Calculations on NaTmS2 in R-3m with DFT-r2SCAN (remark: 4f levels left out) yield an energy above the convex hull of 0.0 meV/atom and a ρ of 4.86 g/cc.
Calculations on rhombohedral Bi in R-3m with r²SCAN+D4 yield a rigidity modulus μ of the isotropic aggregate of 15.9 GPa, an isotropic modulus of elasticity E of 40.9 GPa, a polycrystalline Poisson's ratio ν of 0.289, a C11 of 77.4 GPa, a C12 of 24.8 GPa and a C13 of 22.1 GPa. Experimentally, it has a shear modulus of 12.4 GPa (rhombohedral), a Young's modulus of 31.4 GPa (293 K), a Poisson's ratio of 0.33 (polycrystal, 295 K), a C11 of 63.4 GPa (α-As type), a C12 of 24.9 GPa (trigonal, single crystal, 298 K, adiabatic) and a C13 of 24.9 GPa (290 K, ultrasonic pulse echo overlap).
Calculations on LaCoZn2Ga in P4/mmm with DFT-r2SCAN yield a La-site Vzz of -0.77 ×10²¹ V/m², an EFG asymmetry parameter η at the La site of 0.00, a magnitude of the La quadrupole coupling constant of 3.85 MHz, a maximum lanthanum nuclear quadrupole resonance (NQR) frequency of 0.825 MHz, a Co-site Vzz of 1.56 ×10²¹ V/m² and an EFG asymmetry parameter η at the Co site of 0.00.
With r²SCAN+rVV10, we obtain for PbGa₂Br₂Cl₂ in #12 a n(Br 4p) per atom summed over filled states of 5.3, an occupied Br 4p band center relative to the valence band maximum of -2.36 eV, a n(Cl 3p) per atom summed over filled states of 5.4 and an occupied Cl 3p band center relative to the valence band maximum of -2.68 eV.
With DFT-r2SCAN, we obtain for ordered Sr₁.₅Ca₀.₅Mg in #123 an average volume per atom of 41 Å^3/atom.
Calculations on P42/mnm MgF2(101) on R3m GeTe(11-20), fit 2 with r²SCAN+rVV10 with HSE06 band edges yield a valence band lineup (film measured from the substrate) of -5.61 eV and a conduction band lineup (film measured from the substrate) of 3.32 eV.
With DFT-r2SCAN, we obtain for YIrPO in #129 a R at λ = 450 nm of 38 %, a R at λ = 550 nm of 32 %, a R at λ = 633 nm of 32 % and a R at λ = 650 nm of 32 %.
With DFT-PBEsol, we obtain for ordered In₀.₂₅Ga₀.₂₅Al₀.₅P in #38 a theoretical VBM–CBM gap of 1.3 eV.
With DFT-r2SCAN, we obtain for Ca₅CAs₂ in #55 a ρ of 3.13 g/cc, an energy relative to competing phases of 87 meV/atom and a cohesive energy of 3.82 eV atom⁻¹.
With DFT-r2SCAN, we obtain for Sn21O6(OH)14Cl16 in R32 a dNN(O–H) of 0.97 angstrom, a dNN(Sn–O) of 2.12 angstrom, a dNN(H–Cl) of 2.31 angstrom and a dNN(Sn–Cl) of 2.54 angstrom.
With DFT-r2SCAN, we obtain for V₂CrGa₂ in #12 a density of states at the Fermi level of 0.42 per eV per atom.
With DFT-r2SCAN, we obtain for La₂Pd₃PtP₄ in #115 a theoretical SOC-corrected band gap of 0.00 eV.
With DFT-r2SCAN, we obtain for CaGdHg₂ in #225 a ρ of 9.53 g/cc, an energy relative to competing phases of -7 meV/atom, a cohesive energy of 2.35 eV atom⁻¹ and a D(EF) of 0.59 per eV per atom.
Calculations on Ti3AlN in Cmcm with DFT-r2SCAN yield a magnitude of the N quadrupole coupling constant of 0.376 MHz and a maximum nitrogen nuclear quadrupole resonance (NQR) frequency of 0.323 MHz.
With DFT-r2SCAN, we obtain for K₄AgPu₃O₁₂ in #229 an energy above the convex hull of 0.0 meV/atom, a cohesive energy of 4.84 eV atom⁻¹, a ρ of 6.34 g/cc and a formation energy E_f calculated with spin–orbit coupling (SOC) of -2.410 eV atom⁻¹.
With AM05, we obtain for In₂PbBr₆ in #146 a theoretical maximum gap around the Fermi energy of 1.927 eV and a theoretical energy gap between occupied and unoccupied states of 1.927 eV.
Calculations on LaSb3O9 in Cmcm with r²SCAN+rVV10 yield a ρ of 6.31 g/cc, an energy relative to competing phases of -57 meV/atom and a cohesive energy of 5.02 eV atom⁻¹.
With DFT-r2SCAN, we obtain for PdCu₄Ga in #164 a Re εr at 633 nm wavelength of -11 and an imaginary dielectric function ε2(633 nm) of 8.2.
With r²SCAN+U, we obtain for SrCa7V6O14 in R-3 a total magnetic moment per atom of 0.0 μ_B/atom.
Calculations on Li substituting for Sr (Li_Sr) in SrAl₂GeO₆ in #15 (at the chemical potential limit most favorable to the defect) with r²SCAN with HSE06 band edges (remark: further charges may be stable) yield a formation energy (EF = Eg/2) of 1.37 eV.
Calculations on CuAuGe in #119 with DFT-r2SCAN yield an average volume per atom of 17 Å^3/atom.
Calculations on ordered Ta₀.₇₅Nb₀.₂₅Fe₂ in #160 with DFT-r2SCAN yield a density of states at the Fermi level with spin-orbit coupling of 0.95 per eV per atom and a cohesive energy per atom with spin-orbit coupling (SOC) of 5.55 eV atom⁻¹.
Calculations on Ta₆RhIr₅ in #71 with DFT-r2SCAN yield an absorption cross section per unit volume of a small sphere in water from 400 to 700 nm of 8.5 μm²/μm³ and an absorption cross section per unit volume of a small sphere in water from 700 to 1350 nm of 8.4 μm²/μm³.
With MACE-MPA-0 (machine-learned potential), we obtain for Nb6WPt in I4/mmm an average volume per atom of 18 Å^3/atom.